Computed values

Calculations on RhNi₆W (I4/mmm) with DFT-r2SCAN yield an EFG tensor eigenvalue V_zz for W of 0.33 ×10²¹ V/m², an EFG asymmetry parameter η at the W site of 0.00, an EFG tensor eigenvalue V_zz for Rh of -6.10 ×10²¹ V/m² and an EFG asymmetry parameter η at the Rh site of 0.00.
With DFT-r2SCAN, we obtain for the (110) surface plane of RhVSb (F4̄3m) (slab thickness = 4.2 Å) a calculated energy gap of 0.0 eV.
Calculations on AuPd₃Fe₂ (Cmmm) with PET-OMat-S (machine-learned potential) yield a polycrystalline shear modulus in the Voigt-Reuss-Hill approximation of 58.13 GPa, an isotropic Young's modulus in the Voigt–Reuss–Hill (VRH) scheme of 153.5 GPa, a Poisson's ratio (Voigt–Reuss–Hill average) of 0.320, a longitudinal acoustic velocity (polycrystalline average) of 4.331 km/s, a transverse wave speed c_T in a polycrystalline solid of 2.228 km/s and a Debye temperature Θ_D from the average sound velocity of 302.3 K.
With BLYP, we obtain for zinc-blende BP (F-43m) an average volume per atom of 12 A^3/atom. When it is measured, the volume is 11.77 Å³/atom (diffraction).
With SevenNet-0 (machine-learned potential), we obtain for Ru₂GdGeSi (I4mm) a polycrystalline shear modulus in the Voigt-Reuss-Hill approximation of 42.43 GPa, an isotropic Young's modulus in the Voigt–Reuss–Hill (VRH) scheme of 114.8 GPa, a C11 of 203.2 GPa, a C12 of 102.0 GPa, a C13 of 94.23 GPa and a C33 of 187.1 GPa.
With HSEsol, we obtain for AlZn₂PdY (Imm2) a Debye temperature Θ_D from the average sound velocity of 269.9 K.
Calculations on CuPb₂Cl₆ (P2₁/c) with r2SCAN+U+rVV10 yield a T_C of 0.84 K, a T_ord (mean field) of 1.2 K, a θ_CW of 1.2 K, a spin-wave bandwidth of 1.5 meV, a spin wave stiffness parameter D_sw of 3.5 meV Å² and an exchange stiffness constant of 0.01 pJ/m.
With DFT-HSE06, we obtain for CsCrN₆H₁₈Cl₄O₈ (R3̄) a calculated energy gap of 6.1 eV.
With DFT-HSE06, we obtain for Sn₃Co₂ (P3̄m1) (at the lattice parameters of Co₂In₃) a calculated energy gap of 0.0 eV.
With r2SCAN+rVV10, we obtain for HgAs₂ (C2/m) (remark: has imaginary modes) a softest phonon mode frequency (negative if unstable) of -18 1/cm and a highest phonon frequency ω_max of 282 1/cm.
Calculations on Rb5AuI4 (I4/mmm) with r2SCAN+rVV10 shifted to the HSE06 gap yield a long-wavelength limit of the optical refractive index n_∞ of 1.78, a high-frequency dielectric constant ε_∞ of 3.18, a n(589 nm) of 1.85, a long-wavelength Δn of 0.005, an optical anisotropy Δn (589 nm) of 0.013 and an Abbe no. of 15.
With PBEsol with the coupling to phonons, we obtain for SnHfSc (P6₃/mmc) a linear specific heat coefficient of 15.96 mJ/(mol K²).
With r2SCAN with HSE06 band edges, we obtain for Sn on the Ca site (Sn_Ca) in CaSnB₂O₆ (R3̄) (at the chemical potential limit most favorable to the defect) (remark: further charges may be stable) a midgap formation energy of 0.76 eV.
With r2SCAN+rVV10, we obtain for the (312) surface plane of Cu₂AgPSe₄ (I4̄) (remark: may be polar) an E_surf of 0.5 J/m^2.
With DFT-r2SCAN, we obtain for Lu₂CaO₄ (Pnma) a distance between the nearest lutetium and oxygen atoms of 2.14 angstrom and a distance between the nearest calcium and oxygen atoms of 2.47 angstrom.
With SevenNet-0+D3(BJ) (machine-learned potential), we obtain for Al₄GaInSe₆ (Cm) an average volume per atom of 25 A^3/atom.